When C13H9N4S3 (space group P-1) is calculated with r2SCAN+rVV10, the average net Bader charge per C atom is 0.25 e, the average net Bader charge per H atom is 0.07 e, the average net Bader charge per N atom is -1.32 e and the average net Bader charge per S atom is 0.49 e.
We ran r2SCAN and r2SCAN+rVV10 on AuIn5Te8 (space group No. 5) and found that its electronic part of the relative permittivity (ε_el) is 10.4, its ionic dielectric constant ε_ion is 3.28, its optical refractive index is 3.23, its linear birefringence is 0.079, its electronic zero-frequency reflectivity R(0) is 0.278 and its α_e is 87.9 Å³ per formula unit.
We ran r²SCAN on Mn6Si2B (space group P-62m) and found that its total magnetic moment per atom is 1.96 Bohr magnetons per atom.
When SrCa3Cu (space group No. 221) is calculated with r²SCAN, the total magnetic moment per atom is 0.00 Bohr magnetons per atom.
We ran r2SCAN+rVV10 on C20H10F10 (space group No. 2) and found that its energy above the convex hull is 324 meV atom⁻¹, its E_coh is 5.18 eV/atom and its calculated density is 1.81 g/cm3.
We ran r²SCAN on SmPtGa (space group No. 62) and found that its K_0 is 116 GPa.
When CuSc2O (space group No. 160) (+3% biaxial strain parallel to (0001)) is calculated with SevenNet-0 (machine-learned potential), the lowest ω_opt(Γ) (< 0 if imaginary) is 132.5 cm-1.
When orthorhombic CHN (space group No. 44) is calculated with HSE06+BSE, the binding energy of the first direct exciton is 4.415 eV, the energy of the first bright exciton is 5.097 eV and the n_BSE(589 nm) is 1.573. When CHN (Imm2) is measured, the refractive index is 1.39 (film, at 670 nm, 120 K, two-laser interferometry).
When a cadmium dopant on a silver site in orthorhombic CsAgCl2 is calculated with DD-RSH-CAM, the (-1/+1) transition level above the valence band is 4.52 eV and the (-1/+1) transition level below the conduction band is 1.23 eV.
We ran r2SCAN with HSE06 band edges on S on P's site in YZnPO (space group R-3m) (in the growth that favours it most) (remark: further charges may be stable) and found that its formation energy in the 0 charge state with the Fermi level at the valence band maximum is 1.98 eV and its formation energy in the -1 charge state with the Fermi level at the valence band maximum is 3.76 eV.
We ran r²SCAN on Y5Sn4 (space group No. 62) and found that its total DOS at the Fermi energy calculated with SOC is 0.47 per eV per atom.
We ran WC on PdSb2 (space group Pnnm) (+2.4% uniaxial strain along [010]) and found that its near-Fermi-level density of states (DOS, window half-width ≈ 0.2 eV) is 0.409 states/eV per atom, its elastic strain energy is 5.662 meV atom⁻¹ and its uniaxial tensile stress (negative in compression) is 2.955 GPa.